WZ InP, -3% (101̄0) biaxial strain by GGA-PBEsol => volume 24.4 Å³/atom; vs observed: unstrained InP (F-43m): volume 25.27 Å³/atom (diffraction)